Simulation summary

formula, symmetry, case, functional, remark, result, experimental value
Mg4CdTe5, R3m, "(11-20) slab, 6.8 Å thick layer", PET-MAD-S 1.6 (machine-learned potential), -, surface energy per unit area 0.39 J m⁻², -
Ni6RhZn2, C2/m, -, r²SCAN, -, ΔE_f -0.09 eV per atom, -
La3CdFe4O12, Pm, -, r2SCAN+U, -, ΔE_f -2.46 eV per atom, -
Au4In3Sn3, Cm, -, r²SCAN, -, ε_2 at 3 eV excluding the intraband (Drude) term 9.2; ε_2 at 5 eV excluding the intraband (Drude) term 4.1, -
amorphous Al32.6Zr8.7O44.1N14.7, -, -, r2SCAN+rVV10, a learned potential made the glass; this method failed its lab check; its conductivities tend to be low, "thermal conductivity (Allen-Feldman, 100 K) 0.494 W/m-K; thermal conductivity (Allen-Feldman, 150 K) 0.772 W/m-K; thermal conductivity (Allen-Feldman, 200 K) 0.987 W/m-K; thermal conductivity (Allen-Feldman, 250 K) 1.15 W/m-K; thermal conductivity (Allen-Feldman, 400 K) 1.42 W/m-K; thermal conductivity (Allen-Feldman, 500 K) 1.50 W/m-K", -
rocksaline MgMoN2, -, -, SevenNet-0 (machine-learned potential), -, atomic volume 9.9 Å³ per atom, "volume = 9.68 Å³/atom (298 K, diffraction)"
Cd3BeS4, P-43m, sulfur-on-cadmium antisite defect (S_{Cd}), DD-RSH-CAM, further charges may be stable, transition level (2-/0) above E_v 2.34 eV; transition level (2-/0) below E_c 0.95 eV, -
V2(OH)2BrCl, P3m1, -, r2SCAN+U+rVV10, -, energy offset ΔE to the next same-spin valence band 0.01 eV, -